Simulation summary

## AgPt2Ba5 (I4/mcm)
DFT (r2SCAN) results
Ba 5p orbital occupancy per atom: 6.0
centroid of the occupied Ba 5p PDOS (E_F = 0): -14.34 eV
Pt 5d orbital occupancy per atom: 9.5
centroid of the occupied Pt 5d PDOS (E_F = 0): -2.95 eV
Ag 4d orbital occupancy per atom: 9.9
centroid of the occupied Ag 4d PDOS (E_F = 0): -4.69 eV

## C10H8Br2HgN2S2 (C2/c)
r2SCAN+rVV10 results
splitting of the top two valence bands: 0.00 eV

## Cu3Sm3Sb4 (I-43d)
DFT (r2SCAN) results
formation energy from the elements: -0.9 eV/atom

## Zn8IrRh2 (Immm)
DFT (r2SCAN) results
electric field gradient V_zz at Rh: 7.11 ×10²¹ V/m²
electric field gradient asymmetry η at the rhodium nucleus: 0.80

## carbon (Fd-3m)
r2SCAN0 results
V/N: 6 Å³ per atom
lab value: volume 5.67 Å³/atom (323 K, diffraction)

## Ta3C2 (R-3m)
DFT (r2SCAN) results
real part of the relative permittivity at 633 nm: 0.95
Im(ε) at 633 nm: 24

## Pd2Mg9La (I4_1/amd)
DFT (r2SCAN) results
V/N: 22 Å³ per atom

## Li3InB2O6 (P2_1/c)
DFT (r2SCAN) results
O 2p orbital occupancy per atom: 5.0
DOS-weighted average of E − E_VBM over occupied O 2p states: -2.51 eV